compound & space group & system & functional & remark & calculated band gap [eV] & experiment \\
\hline
CrB & Cmcm & - & HSE12s & - & 0.00 & band gap = 0 eV (orthorhombic, Bf type, metallic, no gap) \\
Ti$_{6}$OS$_{2}$ & C2/m, #12 & - & HSE06 hybrid DFT & - & 0.00 & - \\
Rb$_{2}$N$_{2}$F & C2/m, #12 & sheared by +2.4% between the [001] and [010] axes & DFT-LDA & - & 0.00 & - \\
Ba$_{2}$GdInSe$_{5}$ & Cmc2$_{1}$, #36 & - & HSE06 hybrid DFT & - & 2.01 & band gap = 2.24 eV (diffuse reflectance) \\
Ge$_{9}$Sn & I-4, #82 & +1.6% (001) biaxial strain & HSE06 hybrid DFT & doubtful & 0.21 & Ge0.9Sn0.1 (alloy, Fd-3m): smallest direct gap = 0.53 eV (film, 59 nm, 82 K, photovoltage spectroscopy) \\
CdSn$_{2}$As$_{2}$ & R-3m, #166 & - & HSE06 hybrid DFT & - & 0.00 & - \\
ZnSnF6 & Fm-3m & - & HSE06 hybrid DFT & - & 6.03 & - \\
Dy$_{2}$Ir$_{2}$Be & C2/c, #15 & - & r2SCAN meta-GGA & 4f levels left out & 0.00 & - \\
Cd$_{3}$ZnSe$_{4}$ & C2/m, #12 & - & r2SCAN meta-GGA & - & 0.39 & - \\
CsMnInF$_{6}$ & Imma, #74 & - & HSE06 hybrid DFT & - & 3.51 & - \\
MnFeAl & I4mm & (110) surface, 9.4 Å film & HSE06 hybrid DFT & - & 0.00 & - \\
Pb$_{2}$Al$_{2}$Si$_{2}$O$_{9}$ & Pbcn, #60 & - & HSE06 hybrid DFT & - & 3.87 & - \\
YbRu$_{2}$Si$_{2}$ & I4/mmm, #139 & - & HSE06 hybrid DFT & - & 0.00 & - \\
Na3CoF6 & P21/c & - & HSE06 hybrid DFT & - & 5.43 & - \\
Li2CuBr2Cl & Cmc21 & - & r2SCAN meta-GGA & - & 2.71 & - \\
hexagonal Nd$_{2}$O$_{3}$ & - & - & HSE06 hybrid DFT & 4f levels left out & 5.26 & band gap = 4.7 eV (single crystal, optical absorption edge) \\